| Formula | Symmetry | Case | Method | Remark | Result | experiment |
|---|---|---|---|---|---|---|
| Ir2Mg4La | P42/mnm | 193Ir Mössbauer spectrum | DFT-r2SCAN | - | Ir isomer shift relative to Ir metal 1.51 mm/s | - |
| AmPbBa2O6 | P-1 | - | DFT-r2SCAN | - | volume 16 Å^3/atom | - |
| BeMgTe2 | I-42d | holes | r²SCAN + SOC | - | maximum S²σ/τ at 300 K 6.7 ×10¹⁰ W/(m K² s); maximum S²σ/τ at 600 K 20 ×10¹⁰ W/(m K² s); maximum S²σ/τ at 900 K 35 ×10¹⁰ W/(m K² s) | - |
| Al2Co3 | R-3m | +1.6% uniaxial strain along [0001], other dimensions held | DFT-r2SCAN | - | calculated band gap E_g 0.0 eV | - |
| La3InTe6 | Cmc21 | (110) surface, ending in Te over La, Te, Te, La, Te, In and LaTe, from the bulk band edges | r²SCAN+rVV10 | - | conduction band minimum below the vacuum level 4.0 eV | - |
| Co4Fe | I4/mmm | - | r²SCAN + SOC | - | spin magnetization 2.21 T | Fe0.2Co0.8 (alloy): saturation moment per atom = 1.95 μB |
| Sr2Ba3Cl10 | R-3m | - | r²SCAN+rVV10 | - | electron effective mass m* 1.30 m_e | - |
| Ni3Mo | Pmmm | - | DFT-PBEsol | - | longitudinal sound velocity v_l (polycrystalline) 6.248 km/s; aggregate shear-wave velocity V_S 3.190 km/s; θ_D from elastic constants 470.7 K | - |
| BiAu2Cs4As | Amm2 | - | r²SCAN+rVV10 | - | DOS effective mass m_d* of the conduction band 0.76 m_e; N_c at 300 K 1.7e+19 cm^-3; CB1–CB2 separation 0.71 eV; m_h 1.6 m_e; density of states effective mass of holes 1.6 m_e; valence band effective density of states N_v at 300 K 5.1e+19 cm^-3 | - |
| VSbP2O8 | P21/m | - | r²SCAN+U and HSE06 | - | high-frequency dielectric constant 3.34; ionic dielectric constant 7.02; real part of the refractive index 1.83; double refraction 0.171; electronic zero-frequency reflectivity R(0) 0.086; electronic polarizability α_e 16.3 Å³ per formula unit | - |
| Al3PdHf2 | R-3m | - | MACE-MPA-0 (machine-learned potential) | without LO-TO splitting | maximum zone-center phonon frequency (no LO-TO splitting) 406 cm^-1 | - |
| MoSe2 | P-6m2 | - | HSE06+D3 | - | calculated lowest direct band-gap energy E_dir 2.006 eV; median optical transition energy E_med 4.829 eV | MoSe2 (P63/mmc): smallest direct gap = 1.47 eV (single crystal, optical absorption) |
| ZnSn2Pb3Te6 | C2/m | - | MACE-MPA-0 (machine-learned potential) | - | bulk modulus B 28 GPa | - |
| Zn3RuCa2 | R-3m | - | DFT-r2SCAN | - | formation energy -0.3 eV/atom | - |
| HfK2SeS2 | Cmcm | - | r²SCAN+rVV10 | - | E_hull 1 meV/atom; cohesive energy (E_coh) 4.58 eV/atom; density 3.85 g/cm³; formation enthalpy with spin-orbit coupling -1.678 eV/atom | - |
| InWTiC | P63mc | - | DFT-r2SCAN | - | volume 15 Å^3/atom | - |
| C14H28CoNa2O20 | P-1 | - | r²SCAN+U+rVV10 | - | calculated band gap E_g 2.9 eV | - |
| GaScBa2S5 | Cmc21 | at 600 K | r²SCAN+rVV10 | - | κ_L ∥ a (within one 100 nm grain) 2.0 W/mK; b-axis lattice thermal conductivity of a single 100 nm grain 0.62 W/mK; c-axis κ_ph within one 100 nm crystallite 0.78 W/mK | - |
| N2H7PO4 | P212121 | - | r²SCAN+rVV10 | - | calculated minimum direct band gap 6.15 eV | - |
| IrCoTi2 | P4/mmm | - | DFT-r2SCAN | - | shear modulus μ 89.0 GPa; Young's modulus E 233 GPa; Poisson's ratio ν 0.31; density 10.1 g/cm³; hydrostatic bulk modulus 202 GPa; Ranganathan–Ostoja-Starzewski anisotropy index 0.22 | - |
| Pb3KTe4 | Cmmm | - | r²SCAN+rVV10 | - | density 6.98 g/cm³; formation energy ΔE_cp relative to the most competing phases 73 meV/atom; cohesive energy (E_coh) 3.08 eV/atom; electronic density of states at the Fermi level N(E_F) 0.71 per eV per atom | - |
| Zn2AuMn | Fm-3m | - | DFT-r2SCAN | - | site-resolved magnetic moment (Mn) 4.02 μ_B; site-resolved magnetic moment (Au) 0.05 μ_B | - |
| Zn5Pt6Mn | Cmmm | - | DFT-r2SCAN | - | ħω_p 5.16 eV; square root of the mean-square Fermi velocity 7.89 ×10⁵ m/s; figure of merit ρ_0λ 15.5 ×10⁻¹⁶ Ω m²; smallest intraband plasma frequency 4.03 eV; maximum plasma energy ħω_p 6.50 eV; product of resistivity and electron mean free path along the most favourable axis 10.3 ×10⁻¹⁶ Ω m² | - |
| TaHgRbBr6 | P-31c | - | r²SCAN+rVV10 | - | E_hull 107 meV/atom; cohesive energy (E_coh) 3.17 eV/atom; density 4.69 g/cm³; formation enthalpy with spin-orbit coupling -1.067 eV/atom | - |
| NbLaN2 | R-3m | - | DFT-r2SCAN | - | volume 14 Å^3/atom | - |
| Al4Ag2PtCo | P4mm | - | DFT (LDA) | doubtful: it includes the strain energy of another functional's geometry | formation energy -0.4 eV/atom | - |
| Ni3PdAu4Bi8 | P-3m1 | - | DFT-r2SCAN | - | density 12.39 g/cm³; mean nearest-neighbour distance 2.763 Å; length of lattice vector a 8.774 Å; unit-cell parameter c 5.511 Å; mean Au-site bond distance (CN = 8) 2.928 Å | - |
| C13H13O5PW | P-1 | - | r²SCAN+rVV10 | - | E_hull 324 meV/atom; cohesive energy (E_coh) 5.05 eV/atom; density 2.23 g/cm³; formation enthalpy with spin-orbit coupling -0.293 eV/atom | - |
| Ru2CsSi2 | I4/mmm | (001) surface plane, another cut | DFT-r2SCAN | - | E_surf 0.5 J m⁻² | - |
| CaAs | P-62m | - | HSE06 + SOC | - | S_a (undoped, 300 K) 382 uV/K; S_a (undoped, 600 K) 287 uV/K; S_a (undoped, 900 K) 270 uV/K; Seebeck tensor component S_cc at 300 K without doping -494 uV/K; Seebeck tensor component S_cc at 600 K without doping -352 uV/K; Seebeck tensor component S_cc at 900 K without doping -304 uV/K | - |
| Bi4SnIn2Cd | I-42m | - | r²SCAN+rVV10 | - | density 7.14 g/cm³; formation energy ΔE_cp relative to the most competing phases 42 meV/atom; cohesive energy (E_coh) 2.51 eV/atom; electronic density of states at the Fermi level N(E_F) 0.03 per eV per atom | - |
| Rh6YGe4 | P-6m2 | - | LDA+SOC | - | density of states within about 0.4 eV of the Fermi energy 0.442 states/eV per atom | - |